LaVO3 in Pnma | r²SCAN+U | density 6.50 g/cm³ | energy above competing phases -62 meV/atom
AcRu4B4 in P42/n, (110) surface, another cut | r²SCAN | work function 2.89 eV
tetragonal lanthanum dicarbide in I4/mmm | GGA-PBEsol | resistivity times mean free path, ρλ (in the basal plane) 14.17 10⁻¹⁶ Ω m² | resistivity times mean free path, ρλ (along c) 9.815 10⁻¹⁶ Ω m²
wurtzite boron phosphide in P6_3mc, +2% biaxial strain in the (0001) plane, other dimensions held | GGA-PBEsol | lowest optical phonon at the zone centre (negative if imaginary) 208.1 cm⁻¹
Mn2KSbSe in Cmcm | r²SCAN+rVV10 | largest atomic moment 4.07 μB | magnetisation 0.00 T | lead of parallel spins over the best other order -393 meV per magnetic atom
hcp cadmium in P6_3/mmc | GGA-PBE (remark: without LO-TO splitting) | top optical phonon 97 cm-1
Ru2ClF5 in C2 | r²SCAN+rVV10 | calculated band gap 0.12 eV
hcp yttrium, +1% biaxial strain in the (0001) plane | r²SCAN | lowest optical phonon at the zone centre (negative if imaginary) 88.42 cm⁻¹ | resistivity from phonons at 300 K (in the basal plane) 84.64 μΩ cm | resistivity from phonons at 300 K (along c) 33.56 μΩ cm | electron-phonon coupling constant λ 0.657 | electrons' mean free path at 300 K 2.153 nm; vs experiment: unstrained Y (P63/mmc): resistivity = 35.5 μΩ cm (along c, 295 K, handbook value); unstrained Y (hexagonal, P63/mmc): resistivity = 72 μΩ cm (in the basal plane); unstrained Y (α, P63/mmc): electron–phonon coupling constant = 0.3
NbTiC in P3m1 | GGA-PBEsol | lowest optical phonon at the zone centre (negative if imaginary) 189.7 cm⁻¹
NiBaO2 in Fdd2 | r²SCAN+U | calculated band gap 2.65 eV
ScNi2In in Fm-3m | r²SCAN | density 7.65 g/cm³ | energy above competing phases 0 meV/atom | cohesive energy 4.39 eV/atom | states at Fermi level 0.58 per eV per atom
CoAsO4 in P3_121 | HSE | volume 14.9 Å³/atom
cassiterite (tin dioxide), started as rutile | BLYP | volume 13.0 Å³/atom; vs experiment: volume = 11.91 Å³/atom (diffraction)
CdV3N in Pm-3m | PET-OMat-S (machine-learned potential) | longitudinal speed of sound in a polycrystal 5.897 km/s | transverse speed of sound in a polycrystal 2.670 km/s | elastic Debye temperature 381.1 K
In3Zn2PdLu3 in P-62m | r²SCAN | calculated band gap 0.00 eV
sodium sulfide (Na2S) in P2_1/m | HSE | calculated least direct gap 3.09 eV